Calculations on CuZn2AlS4 (space group No. 31) (temperature: 300) with r²SCAN yield a share of the heat-carrying phonons' scattering that is by four-phonon collisions at 300 K by the Boltzmann equation in r2SCAN of 13 % and a free path beyond which half of the heat is carried at 300 K by the Boltzmann equation in r2SCAN of 278.7 nm. Experimentally, LaTe (Fm-3m) has a band gap of 0 eV (NaCl type, a metal, no gap). With RPBE, we obtain for rock-salt lanthanum monotelluride (space group No. 225) (compare: elements) a band gap in RPBE of 0.00 eV. Calculations on Hg6In5 (space group No. 123) with linear response in PBEsol yield an electron-phonon coupling λ of 2.10. With PBE, we obtain for TiMo2CN2 (space group No. 187) a density of states within about 0.2 eV of the Fermi level of 0.362 states/eV per atom. With r²SCAN+rVV10, we obtain for AgInF4 (space group No. 119) a volume of 17.8 Å³/atom. Calculations on quadruple perovskite LaMn3Cr4O12 with PBEsol+DMFT at 600 K yield a magnetic ions' share of the states at the poorer edge of the gap by DMFT, taken as 0 if there is no gap or a wide band sets it of 46 % and a mean lasting moment of the Mn atoms by DMFT of 3.9 μB. With r²SCAN+rVV10, we obtain for Na3GdH6 (space group No. 14) a volume of 14.8 Å³/atom. With r²SCAN, we obtain for Mg2Cu (space group No. 62) (wavelength: 633, thickness: 10) a chroma C* of 1, a share of sunlight that a flat surface absorbs of 17 %, a transmittance of daylight through a film 10 nm thick of 24 %, a width of the hyperbolic range of photon energy of 0.00 eV and a contrast of the reflectance between polarisations at 633 nm of 5 points. Measurements on unstrained Zr2Ni (I4/mcm) find a band gap of 0 eV (a metal, no gap). With LDA, we obtain for Zr2Ni (space group I4/mcm) (+2.4% uniaxial strain along [100]) a computed band gap of 0.00 eV. Calculations on HfZrBSi (space group No. 123) (in the unit cell of HfZrCSi) with r²SCAN yield a resistivity from phonons at 300 K (in the basal plane) of 9.669 μΩ cm, a resistivity from phonons at 300 K (along c) of 10.33 μΩ cm, an electron-phonon coupling constant λ of 0.338 and an electrons' mean free path at 300 K of 12.86 nm. Calculations on NpCo2Al (space group No. 225) with r²SCAN yield a largest atomic moment of 3.24 μB, a magnetisation of 0.27 T and a size of the spin polarisation at Fermi level of 21 %. Calculations on GaAs: GaAs with 2 N and 1 O added, and 1 As removed, in charge state +1, structure e61f5b with PBEsol yield an energy from the start of -0.39 eV. Calculations on CuAlSeS (space group No. 26) with HSE06 yield a computed band gap of 2.67 eV. With r²SCAN0, we obtain for K3YCl6 (space group No. 225) a computed band gap of 7.03 eV. In experiments on TlBr (CsCl type, Pm-3m), the shear modulus is 8.96 GPa (single crystal, 298 K, Hill average of single-crystal constants, ultrasonic pulse). In experiments on TlBr (Pm-3m), the Young's modulus is 23 GPa. With PBEsol, we obtain for NaCl-type thallium bromide a shear modulus (Hill average) of 7.42 GPa, a Young's modulus (Hill average) of 19.95 GPa, an elastic constant C11 of 49.98 GPa, an elastic constant C12 of 7.12 GPa and an elastic constant C44 of 2.95 GPa. Calculations on ScNi2Al (space group No. 225) with r²SCAN yield a phonon-limited resistivity at 300 K along the best direction in r2SCAN of 13.44 μΩ cm, a ratio of the highest to the lowest resistivity by direction in r2SCAN of 1, a phonon-limited resistivity at 77 K by Ziman's formula in r2SCAN of 2.31 μΩ cm, a rise of the phonon-limited resistivity with temperature at 300 K in r2SCAN of 0.36 % per K, a Drude lifetime of the electrons at 300 K in r2SCAN of 12.4 fs and a plasma energy in r2SCAN of 5.41 eV. Calculations on Zn3PoBr4 (space group Cm) with r²SCAN+rVV10 yield a net magnetic moment of 0.00 μB/atom. Calculations on CaLu4Au5 (space group No. 63) with r²SCAN yield a density of 12.63 g/cm³, an energy above competing phases of 15 meV/atom, a cohesive energy of 4.55 eV/atom and a states at Fermi level of 0.57 per eV per atom. Calculations on ordered Ge0.75Sn0.25 (space group No. 115) with PBEsol yield a density of states within about 0.2 eV of the Fermi level of 0.055 states/eV per atom, a shear modulus (Hill average) of 36.10 GPa, a Young's modulus (Hill average) of 89.90 GPa, an elastic constant C11 of 110.7 GPa, an elastic constant C12 of 24.04 GPa and an elastic constant C13 of 41.28 GPa. With PBE, we obtain for TiPd2 (space group P6422) a volume of 15.5 Å³/atom. Measurements on NaCl (Fm-3m) at ambient pressure find a volume of 22.43 Å³/atom (diffraction). Calculations on rock-salt sodium chloride (at 4 gigapascals) with SCAN yield a volume of 19.2 Å³/atom. Calculations on SnNbSe2 (space group P-6m2) with r²SCAN yield a density of 6.46 g/cm³, an energy above competing phases of 24 meV/atom, a cohesive energy of 4.44 eV/atom and a states at Fermi level of 0.31 per eV per atom. With HSE06 with spin-orbit coupling, we obtain for Mg2HfTa6O11 (space group No. 164) an excess of the least direct gap over the band gap by HSE06 with spin-orbit coupling of 0.00 eV and a narrowing of HSE06's band gap by spin-orbit coupling of 0.07 eV. In the lab, MnFeO3 (bixbyite, Ia-3) shows a density of 4.945 g/cm³. With r²SCAN+U, we obtain for MnFeO3 (space group No. 12) a density of 4.66 g/cm³ and an energy above competing phases of 55 meV/atom. Calculations on GeSi3 (space group P-4m2) with PET-OMAD-S (machine-learned potential) yield a volume of 20.6 Å³/atom. With r²SCAN, we obtain for ZrNi4P2 (space group P42/mnm) a density of 7.64 g/cm³, an energy above competing phases of -20 meV/atom, a cohesive energy of 5.29 eV/atom and a states at Fermi level of 0.82 per eV per atom. Calculations on CsRbO (space group No. 166) with vdW-DF3-opt2 yield an exfoliation energy of 9.5 meV/Å². Calculations on SiH2Te (space group No. 14) with r²SCAN+D4 yield a formation energy of -0.02 eV/atom. Calculations on PbSb2O6-type strontium metaantimonate with PET-OMAD-S (machine-learned potential) (remark: without LO-TO splitting) yield a highest zone-center phonon frequency of 632 cm-1. With HSE06, we obtain for Pb2PaO4Cl (space group No. 123) a computed band gap of 3.35 eV. With PBEsol, we obtain for Al3SbAs2 (space group I-4m2) a lowest optical phonon at the zone centre (negative if imaginary) of 67.30 cm⁻¹. With r²SCAN+rVV10, we obtain for UMnSbN (space group P4/nmm) a formation energy of -0.98 eV/atom.